DFT results

Formula	Space group	Case	Functional	Remark	Result	measured
rhombohedral CuAlO2(01-12)/InGaO3(11-20) stack	-	-	r2SCAN+rVV10 with HSE06 band edges	-	valence-band offset (film minus the substrate) 2.19 eV; conduction-band offset (film minus the substrate) 2.39 eV	-
CuAuZn3	Cmcm, #63	-	r²SCAN	-	main component Vzz of the EFG tensor at Cu 2.54 ×10²¹ V/m²; asymmetry parameter of the electric field gradient at Cu 0.02; magnitude of the Cu quadrupole coupling constant 13.5 MHz; highest NQR transition frequency for Cu 6.75 MHz	-
La6Al2GeS14	P3, #143	-	r²SCAN	signs depend on the cell's orientation	piezoelectric strain constant d11 -0.4 pC/N; piezoelectric strain constant d14 -0.8 pC/N; piezoelectric strain constant d15 -4.9 pC/N; piezoelectric strain constant d22 -0.6 pC/N; piezoelectric strain constant d31 -7.0 pC/N; piezoelectric strain constant d33 13.9 pC/N	-
LiTb3Al2	P-3m1, #164	-	r²SCAN	-	crystallographic density Dx 6.18 g cm⁻³; energy above the convex hull of competing phases 8 meV per atom; density of states at the Fermi energy 0.62 per eV per atom	-
MgPd4Ag3	I4/mmm, #139	-	r²SCAN	-	unscreened plasma energy of the conduction electrons 5.47 eV; LSPR quality factor −ε′/ε″ (λ = 633 nm) 0.36; fraction of incident sunlight absorbed by an opaque specimen 35 %; luminous transmittance of a 10 nm thick film 30 %; width of the hyperbolic region 0.00 eV; average interband ε₂ between 800 and 2500 nm 30	-
Sr2(PO4)I	P21/c, #14	-	r²SCAN	-	VB1–VB2 splitting 0.00 eV	-
MgMnZn4	F-43m, #216	-	r²SCAN	-	optical dielectric constant (real part, 633 nm) -7.9; Im(ε) at 633 nm 31	-
RbFeF4	P4/mbm, #127	-	r2SCAN+U	-	main component Vzz of the EFG tensor at Rb 1.06 ×10²¹ V/m²; asymmetry parameter of the electric field gradient at Rb 0.21; magnitude of the Rb quadrupole coupling constant 3.42 MHz; highest NQR transition frequency for Rb 1.72 MHz; main component Vzz of the EFG tensor at Fe -6.38 ×10²¹ V/m²; asymmetry parameter of the electric field gradient at Fe 0.00	-
SrRuO3	Imma, #74	biaxially strained by +2% in the (010) plane	PET-OMat-S (machine-learned potential)	-	volume 12.8 Å^3/atom	unstrained SrRuO3 (Pnma): volume 12.08 Å³/atom (diffraction)
La3Ir7Cu2	R-3m, #166	-	r²SCAN	-	per-atom electron population of the occupied La(5d) states 2.2; normalized first moment of the occupied La 5d projected density of states about EF -3.09 eV; per-atom electron population of the occupied La(4f) states 0.3; normalized first moment of the occupied La 4f projected density of states about EF -1.99 eV; per-atom electron population of the occupied Ir(5d) states 8.0; normalized first moment of the occupied Ir 5d projected density of states about EF -2.78 eV	-
PtTe	R-3m	at 600 K	r2SCAN+rVV10	metallic, and in good metals electrons carry most of the heat; by r2SCAN, their part is 55 W/(m K) at 300 K; the lattice part leaves out scattering by electrons, so may be too high	lattice thermal conductivity 4.2 W/mK; isotopically pure lattice thermal conductivity 4.2 W/mK; lattice contribution to the thermal conductivity with 100 nm grains 2.9 W/mK; phonon thermal diffusivity Dph 2.4 mm²/s; volumetric heat capacity at constant volume 1.79 MJ/(m³ K); heat-capacity-weighted relative anharmonic linewidth (% of phonon frequency) 1.5	-
MgPd7As2	I4/mmm, #139	-	r²SCAN	-	volume 16.1 Å^3/atom	-